crystal  symmetry  system  theory  bulk modulus [GPa]  measured
AgIn2SnBi  P3m1  -  MACE-MPA-0 (machine-learned potential)  40  -
PtCu5Co4  P3m1  -  MACE-MPA-0 (machine-learned potential)  162  -
L12 ScAl3  Pm-3m  -  PET-OMAD, Reuss's bound at 300 K, on a structure that the potential relaxed and DFT didn't  75  bulk modulus 91.5 GPa (L12 ordered cubic, 298 K)
Sc2Rh2O7  Fd-3m  -  DFT (r2SCAN)  222  -
MnAu2Zn8  Immm  -  DFT (r2SCAN)  101  -
InTaF$_{6}$ (indium tantalum fluoride)  R$\bar{3}$m  -  DFT (r2SCAN)  20  -
Ru-Rh compound RuRh$_{4}$  R$\bar{3}$m  -  DFT (r2SCAN)  293  -
Li$_{2}$Nb$_{2}$SeTe$_{3}$  P3m1  at p = 4 GPa  CHGNet 0.3.0 (machine-learned potential)  59  -
BaPdPt2In4  R-3m  -  DFT (r2SCAN)  68  -
Sc5Co4Pt  P4/mmm  -  hybrid DFT (HSE06)  90  -
TaNbWAl  P4mm  1 + 1 superlattice  PET-MAD-S 1.6 (machine-learned potential)  167  -
Ca$_{2}$ZnAs$_{2}$ (calcium zinc arsenide)  Cmc2$_{1}$  -  DFT (r2SCAN)  52  -
AuLa₅Te₄  No. 12  -  r²SCAN+rVV10  59  -
rhombohedral Bi$_{2}$Te$_{3}$  R$\bar{3}$m  -  DFT-PBE  14  bulk modulus 32.5 GPa (alpha, rhombohedral tetradymite)
Ni5Ge  Cmme  -  DFT (r2SCAN)  211  -
Al3RhS6  R-3  -  DFT (r2SCAN)  88  -
Y4Ag3Au  P4/mmm  -  DFT (r2SCAN)  78  -
TaV$_{4}$N$_{5}$ (tantalum vanadium nitride)  P$\bar{6}$m2  -  DFT (r2SCAN)  351  -
EuAgAs (europium silver arsenide)  P6$_{3}$/mmc  -  DFT (r2SCAN)  59  -
YNbSi (yttrium niobium silicide)  P4/nmm  -  DFT (r2SCAN)  107  -
SeTe$_{3}$  Im$\bar{3}$m  -  r²SCAN+rVV10  62  -
SrCa2Ni9  R-3m  -  DFT (r2SCAN)  111  -
Mg-Ni-Sn compound MgNi$_{4}$Sn  F$\bar{4}$3m  -  DFT (r2SCAN)  153  -
PTe$_{2}$Y$_{3}$  P$\bar{3}$m1  -  DFT-PBEsol  74  -